formula  symmetry  system  method  remark  result  experiment
hexagonal Ba$_3$Zn$_2$Ga$_4$  No. 187  -  r2SCAN+rVV10, harmonic  -  highest frequency in the r²SCAN phonon dispersion 212 cm^-1; S$_{vib}$(298 K, r2SCAN) 400.5 J/(mol K); r2SCAN most negative phonon frequency (0 if no imaginary modes) 0 cm^-1; Zn phonon band center from r2SCAN 110 cm^-1; Zn-sublattice mean force constant at the r2SCAN level 54 N/m  -
K2Pd2US4  C2/m  -  DFT-r2SCAN  -  E_above_hull 47 meV per atom; E$_{coh}$ 4.26 eV per atom; DOS at E$_F$ 0.19 per eV per atom; band value of the electronic specific heat coefficient 3.96 mJ/(mol K²); volumetric mass density 5.30 g/cm^3; energy of formation including the spin-orbit interaction -1.249 eV per atom  -
Fe$_{74.8}$B$_{18}$Co$_5$Nb$_2$Ag$_{0.2}$ amorphous alloy  -  -  DFT-r2SCAN  a learned potential made the glass  vibrational entropy at room temperature 3.04 k_B per atom; zero-point energy (ZPE) 47.2 meV per atom  -
Ruddlesden-Popper K$_3$Cu$_2$F$_7$  -  -  DFT-r2SCAN  -  E_above_hull 20 meV per atom; E$_{coh}$ 3.84 eV per atom; DOS at E$_F$ 0.16 per eV per atom; band value of the electronic specific heat coefficient 4.4 mJ/(mol K²); volumetric mass density 3.68 g/cm^3  -
monoclinic AuInAs$_2$  No. 12  -  DFT-r2SCAN  -  E_above_hull 54 meV per atom; E$_{coh}$ 3.05 eV per atom; DOS at E$_F$ 0.22 per eV per atom; band value of the electronic specific heat coefficient 2.12 mJ/(mol K²); volumetric mass density 8.57 g/cm^3; energy of formation including the spin-orbit interaction -0.169 eV per atom  -
La3YCo2  C2/m  -  DFT-r2SCAN  -  E_above_hull 123 meV per atom; E$_{coh}$ 4.18 eV per atom; DOS at E$_F$ 0.95 per eV per atom; band value of the electronic specific heat coefficient 13.38 mJ/(mol K²); volumetric mass density 6.02 g/cm^3  -
tetragonal Ag$_2$ZnInS$_4$  No. 82  -  DFT-r2SCAN  -  E_above_hull 73 meV per atom; E$_{coh}$ 3.16 eV per atom; DOS at E$_F$ 0.71 per eV per atom; band value of the electronic specific heat coefficient 13.36 mJ/(mol K²); volumetric mass density 4.79 g/cm^3  -
Rh2GaSn  P4/mmm  -  DFT-r2SCAN  -  E_above_hull 117 meV per atom; E$_{coh}$ 4.74 eV per atom; DOS at E$_F$ 0.35 per eV per atom; band value of the electronic specific heat coefficient 3.28 mJ/(mol K²); volumetric mass density 10.72 g/cm^3; energy of formation including the spin-orbit interaction -0.486 eV per atom  -
orthorhombic Y$_{11}$Zn$_4$Al$_9$  No. 65  -  DFT-r2SCAN  -  E_above_hull 50 meV per atom; E$_{coh}$ 3.90 eV per atom; DOS at E$_F$ 0.50 per eV per atom; band value of the electronic specific heat coefficient 28.3 mJ/(mol K²); volumetric mass density 4.55 g/cm^3  -
Cu$_4$Al with 1 of 4 Al atoms replaced by Bi  -  -  DFT-r2SCAN  it fails the test of stability  volume change on formation from the elements -3.30 %; heat of formation -0.00273 eV/atom; energy relative to the lowest-energy decomposition products 0.11 eV/atom  -
a-La$_2$O$_3$-TiO$_2$ (39.9 mol% La$_2$O$_3$, balance TiO$_2$)  -  -  r2SCAN+rVV10  a learned potential made the glass  vibrational entropy at room temperature 2.66 k_B per atom; zero-point energy (ZPE) 61.8 meV per atom  -
hexagonal LaPtGe  No. 187  -  DFT-r2SCAN  -  E_above_hull 30 meV per atom; E$_{coh}$ 5.67 eV per atom; DOS at E$_F$ 0.74 per eV per atom; band value of the electronic specific heat coefficient 5.22 mJ/(mol K²); volumetric mass density 9.78 g/cm^3; energy of formation including the spin-orbit interaction -1.166 eV per atom  LaPtGe (I41md): Sommerfeld coefficient 7.11 mJ/(mol K²) (from 3.2 to 7.7 K, by heat capacity, on a polycrystal)
hexagonal Mo$_4$HfSiN$_2$  No. 187  -  PBEsol+DMFT  -  Sommerfeld constant 17.552 mJ/(mol K²)  -
monoclinic FeAuBr$_5$  No. 15  -  r2SCAN+U+rVV10  -  E_above_hull 105 meV per atom; DOS at E$_F$ 0.08 per eV per atom; band value of the electronic specific heat coefficient 1.26 mJ/(mol K²); volumetric mass density 4.99 g/cm^3; energy of formation including the spin-orbit interaction -0.347 eV per atom  -
cubic TiV  No. 221  double counting: fixed, bands: pbesol, kelvin: 600  PBEsol+DMFT at 600 K with a fixed double counting  -  proportion of states on the magnetic ions at the poorer edge of the DMFT band gap, defined as 0 if the gap is absent or set by a broad band 0.00 %; electronic heat capacity coefficient by DMFT 18.4 mJ/(mol K²)  V0.5Ti0.5 (alloy, bcc, Im-3m): Sommerfeld coefficient 10.8 mJ/(mol K²) (normal state)
tetragonal BaPdAgSn$_2$  No. 119  -  DFT-r2SCAN  -  E_above_hull 39 meV per atom; E$_{coh}$ 3.67 eV per atom; DOS at E$_F$ 0.48 per eV per atom; band value of the electronic specific heat coefficient 5.70 mJ/(mol K²); volumetric mass density 7.53 g/cm^3; energy of formation including the spin-orbit interaction -0.558 eV per atom  -
cubic Sc$_6$Al$_2$CO  No. 225  -  DFT-r2SCAN  -  E_above_hull 0.0 meV per atom; E$_{coh}$ 5.35 eV per atom; DOS at E$_F$ 0.49 per eV per atom; band value of the electronic specific heat coefficient 11.5 mJ/(mol K²); volumetric mass density 3.35 g/cm^3  -
tetragonal VFe$_3$Ni$_{12}$  No. 123  -  DFT-r2SCAN  -  E_above_hull 15 meV per atom; E$_{coh}$ 4.80 eV per atom; DOS at E$_F$ 0.58 per eV per atom; band value of the electronic specific heat coefficient 21.8 mJ/(mol K²); volumetric mass density 8.82 g/cm^3  -
rhombohedral SrMgAu$_4$Sn$_2$  No. 166  -  DFT-r2SCAN  -  E_above_hull 66 meV per atom; E$_{coh}$ 3.44 eV per atom; DOS at E$_F$ 0.31 per eV per atom; band value of the electronic specific heat coefficient 5.92 mJ/(mol K²); volumetric mass density 10.52 g/cm^3; energy of formation including the spin-orbit interaction -0.476 eV per atom  -
a-Hf$_{0.32}$Te$_{0.68}$O$_2$  -  -  r2SCAN+rVV10  a learned potential made the glass  vibrational entropy at room temperature 2.77 k_B per atom; zero-point energy (ZPE) 63.6 meV per atom  -
tetragonal La$_2$Ru$_2$GaSi  No. 99  -  PBEsol+DMFT  -  Sommerfeld constant 13.158 mJ/(mol K²)  -
orthorhombic W$_{10}$Si$_3$B$_3$  No. 42  -  DFT-r2SCAN  -  E_above_hull 64 meV per atom; E$_{coh}$ 7.20 eV per atom; DOS at E$_F$ 0.51 per eV per atom; band value of the electronic specific heat coefficient 19.4 mJ/(mol K²); volumetric mass density 15.51 g/cm^3; energy of formation including the spin-orbit interaction -0.165 eV per atom  -
orthorhombic TiPdB  No. 63  -  DFT-r2SCAN  -  E_above_hull 75 meV per atom; E$_{coh}$ 5.80 eV per atom; DOS at E$_F$ 0.46 per eV per atom; band value of the electronic specific heat coefficient 3.24 mJ/(mol K²); volumetric mass density 7.68 g/cm^3  -
Ca2NiPt4Ge3  P-4m2  -  DFT-r2SCAN  -  E_above_hull 42 meV per atom; E$_{coh}$ 5.08 eV per atom; DOS at E$_F$ 0.61 per eV per atom; band value of the electronic specific heat coefficient 14.5 mJ/(mol K²); volumetric mass density 10.49 g/cm^3; energy of formation including the spin-orbit interaction -0.744 eV per atom  -